At the r²SCAN level, RhPdF₆ in R-3 shows a calculated band gap of 0.19 eV.
In experiments on KIO3 (P1), the formation enthalpy is -501.4 kJ/mol, or -1.039 eV/atom (298 K). At the r²SCAN level, potassium iodate (KIO₃) in Pnma shows a formation enthalpy of -0.96 eV per atom.
At the GGA-PBEsol level, Al₂GaAsSb₂ in P3m1 (remark: without LO-TO splitting) shows a highest phonon wavenumber at q = 0 (without LO–TO splitting) of 351 cm^-1.
Experiment gives Rh (Fm-3m) a band gap of 0 eV (a metal, no gap). According to GGA-PBE, face-centered cubic rhodium has a calculated band gap of 0.00 eV.
According to r2SCAN+rVV10, BeGdCsTe₃ in Cmcm has a shear modulus of 13 GPa and an E of 32 GPa.
As measured, Mo (Im-3m) has a shear modulus of 126 GPa (polycrystal, 293 K), a Young's modulus of 320 GPa (bcc, 293 K), a C11 of 460 GPa (bcc, single crystal, 298 K), a C12 of 176 GPa (single crystal, 293 K, ultrasonic) and a C44 of 109.2 GPa (bcc, 298 K). According to GGA-PBEsol, Mo in Im-3m has an average DOS within approximately ±0.4 eV of the Fermi level of 0.635 states/eV per atom, a G_H of 125.4 GPa, a Hill-averaged Young's modulus of 327.4 GPa, a stiffness matrix element C11 of 494.5 GPa, a stiffness matrix element C12 of 174.0 GPa and a stiffness matrix element C44 of 106.3 GPa.
Experimentally, CeO2 (Fm-3m) has a band gap of 3.2 eV (approximate value). According to PBEsol0, cubic ceria has a calculated largest spacing between adjacent energy levels near the Fermi level of 4.201 eV and a calculated HOMO-LUMO energy gap ΔE_HL of 4.201 eV.
At the r²SCAN level, Ag₇Li in Fm-3m shows a lowest zone-center optical phonon frequency (negative if imaginary) of 62.50 cm^-1, a λ_e-ph of 0.175 and a mean free path of electrons at 300 K of 32.01 nm.
At the GGA-PBE level, B2 GaCo shows an average DOS within approximately ±0.2 eV of the Fermi level of 0.594 states/eV per atom and a ⟨v_F⟩ of 2.614 10⁵ m/s.
According to GGA-PBE, Mg2Ni6B in Fm-3m has a magnetic moment per atom of 0.00 Bohr magnetons per atom.
At the HSE level, TlKTe₂ in I4/mcm shows a calculated direct gap E_g^dir of 0.96 eV.
According to HSE, PbSrBa in Pnma has an atomic volume of 42.6 A^3/atom.
According to GGA-PBEsol, rock-salt YSe in Fm-3m (-1% biaxial strain in the (001) plane) has a basal-plane resistivity due to electron-phonon scattering at 300 K of 25.55 μΩ cm, a phonon contribution to the c-axis resistivity at 300 K of 30.27 μΩ cm, a λ_e-ph of 0.743 and a mean free path of electrons at 300 K of 3.967 nm.
At the r2SCAN+rVV10 level, the (10-13) face of CeAsH in P6₃/mmc (remark: may be polar) shows a surface formation energy of 1.37 J/m^2.
At the r²SCAN level, BeF2 in P6322 shows a magnetic moment per atom of 0.00 Bohr magnetons per atom.
At the GGA-PBEsol level, MoTa in P4/nmm (4/4 superlattice) shows an average DOS within approximately ±0.4 eV of the Fermi level of 0.694 states/eV per atom.
According to r²SCAN, ThPdPb in P63mc has an atomic volume of 25.4 A^3/atom.
At the r2SCAN+rVV10 level, TlZr₃N in Pm-3m shows a calculated band gap of 0.00 eV.
At the r²SCAN level, Ba6InN2 in P-6m2 shows an RMS Fermi velocity v_F,rms of 2.59 10⁵ m/s.
At the PBE+D3(BJ) level, a nanosheet of Ga₂SeS in P3m1 (N = 3 layers) shows a cleaving energy of 0.31 J/m^2.
At the PBE+D3(BJ) level, a nanosheet of Mg₂CaI₆ in C2/m (1 ML) shows a cleaving energy of 0.21 J/m^2.
At the GGA-PBE level, the (11-20) surface of MgHg2S2Se in P3m1 (6.3 Å film) shows a CBM depth below vacuum of 4.19 eV.
According to the study of a defect (r2SCAN+rVV10, against HSE06's band edges), a phosphorus-on-sulfur substitution (P_S) in Rb₂SiS₃ in C2/m has a mid-gap defect formation energy in the most favourable chemical-potential limit of 0.81 eV.
At the rigid-ion Morse (force field) level, ZrAl₂SrO₆ in R32 shows an atomic volume of 10.4 A^3/atom.
According to r2SCAN+D4, tungsten oxytetrabromide (WOBr₄) in I4 has an atomic volume of 26.9 A^3/atom.
According to r2SCAN+U, NiBa₃O₅ in I4/mcm has a formation enthalpy of -2.23 eV per atom.
At the PET-MAD-S 1.6 (machine-learned potential) level, NbTaP₂ in Imm2 shows a formation enthalpy of -1.06 eV per atom.
At the r2SCAN+U level, Mg3Ni2F12 in R3 (remark: the magnetic order is undecided) shows a largest atom-resolved magnetic moment of 1.73 Bohr magnetons, a magnetic polarization J of 0.13 T and an energy of the lowest non-ferromagnetic order relative to the ferromagnetic state of 0.0 meV per magnetic atom.
At the GFN1-xTB (tight binding) level, Ge3Si5 in Cmm2 (+1.6% uniaxial strain along [010]) shows a lowest zone-center optical phonon frequency (negative if imaginary) of 74.79 cm^-1.
As measured, unstrained RbYS2 (R-3m) has a volume of 26.95 Å³/atom (302 K, diffraction). According to GGA-PBEsol, RbYS2 in R-3m (-0.8% biaxial strain in the (0001) plane) has an atomic volume of 26.1 A^3/atom.
At the r²SCAN level, Cu₂KIBr₂ in P-4m2 shows a D_calc of 4.60 g cm⁻³ and a cohesive energy of 2.91 eV per atom.
At the PBEsol with the coupling to phonons level, Laves phase Bi₂K shows a Sommerfeld coefficient of 5.31 mJ/(mol K²).